Computed values

PBE0 predicts that spinel HgIn₂S₄ has a calculated band gap of 2.1 eV. Experimentally, it has a band gap of 1.67 eV (10 K, optical transmission).
HSE06 predicts that Na4GaI5 in C2/m has a calculated band gap of 3.8 eV.
r2SCAN+rVV10 gives C₁₂H₈MnN₂O₄ in C2/c, no. 15 a calculated band gap of 1.6 eV.
HSE06 predicts that Li3ReH6 in Cmc21 has a calculated band gap of 2.5 eV.
r2SCAN predicts that La₅Ni₂Ge₅ in C2/m, no. 12 has a calculated band gap of 0.0 eV.
HSE06 predicts that BeNb₂SiO₈ in I4̄m2, no. 119 has a calculated band gap of 4.0 eV.
r2SCAN predicts that Li₂Cu₂O₃ in C2/c, no. 15 has a calculated band gap of 1.3 eV.
HSE06 predicts that Tl₂PbCr₂O₈ in R3̄m, no. 166 has a calculated band gap of 2.9 eV.
r2SCAN+rVV10 predicts that NaCdPS₄ in I4̄, no. 82 has a calculated band gap of 3.3 eV.
HSE06 gives YZrTaN₃ in P2₁/m, no. 11 a calculated band gap of 0.0 eV.
GW (G0W0@HSE06) predicts that BePo in F4̄3m, no. 216 (start: HSE06) has a calculated band gap of 2.6 eV.
HSE06 predicts that pyroxene-type BiGaO₃ has a calculated band gap of 3.1 eV.
r2SCAN+rVV10 predicts that Ge₃C in P3m1, no. 156 (-1.6% (101̄0) biaxial strain) has a calculated band gap of 0.0 eV.
HSE06 gives Rb3TlU2Te6 in C2/m a calculated band gap of 1.2 eV.
HSE06 gives Ag₂HgCl₂Br₂ in C2, no. 5 (applied [001]–[010] shear of +3.38%) a calculated band gap of 2.6 eV.
HISS gives TaRuCu₃Pt in Cc, no. 9 a calculated band gap of 0.0 eV.
HSE06 predicts that Na₂CaTa₂Nb₂O₈ in Amm2, no. 38 has a calculated band gap of 2.1 eV.
evGW0@r2SCAN predicts that Zn₂SnPbW₂O₁₂ in P3̄, no. 147 (using the Zn₂SnGeW₂O₁₂ cell parameters) has a calculated band gap of 3.2 eV.
vdW-DF-cx gives Sc₂Mg₂N in P3̄m1, no. 164 a calculated band gap of 0.0 eV.
HSE06 predicts that Sc₂Se₂S in Fddd, no. 70 has a calculated band gap of 1.5 eV.
HSE06 gives PbMg2Cl6 in P-31m a calculated band gap of 5.3 eV.
HSE06 predicts that Cs₂KH₆N₃ in Cm, no. 8 has a calculated band gap of 3.2 eV.
HSE06 gives C₄H₁₄Br₄N₂Pb in P1̄, no. 2 a calculated band gap of 3.2 eV.
HSE06 gives Al2WO6 in P-31m a calculated band gap of 3.8 eV.